Calculated properties

CsAuO (#139) / r2SCAN+rVV10 / energy separation between the two highest valence bands 0.68 eV
SrAg2S2 (#164) / DFT-r2SCAN / atomic volume 22.3 A^3/atom
La3Ag4Zn4 (#71) / DFT-r2SCAN / width of the photon-energy range with hyperbolic dispersion 0.00 eV / average imaginary part of the interband relative permittivity (800–2500 nm) 47
MgZnSeS (R3m), Mg vacancy / DFT-HSE06 / transition level (+2/0) above Ev 0.72 eV / transition level (+2/0) below Ec 2.31 eV / acceptor level (0/-1) above Ev 0.79 eV / acceptor level (0/-1) below Ec 2.23 eV / double acceptor level (-1/-2) above Ev 1.00 eV / double acceptor level (-1/-2) below Ec 2.02 eV
LaAu2Ga2 (I4/mmm) / DFT-r2SCAN / interband contribution to ε2 at 0.5 eV 45 / interband contribution to ε2 at 0.75 eV 33 / interband contribution to ε2 at 1 eV 32 / interband contribution to ε2 at 1.25 eV 22 / interband contribution to ε2 at 1.5 eV 16 / interband contribution to ε2 at 2 eV 15
AgFe2Br6Cl2 (#2) / r2SCAN+U+rVV10 / atomic volume 31.5 A^3/atom
MoO3 (#182) / LDA+U / atomic volume 11.4 A^3/atom; vs observed: MoO3 (Pnma): volume 12.68 Å³/atom (diffraction)
a-Nb0.9B0.1O2.4/4H-SiC gate stack / r2SCAN with hybrid band edges (remark: a learned potential made the glass; this method failed a lab check: barrier for electrons) / conduction band offset (CBO, Nb0.9B0.1O2.4 minus 4H-SiC) -0.113 eV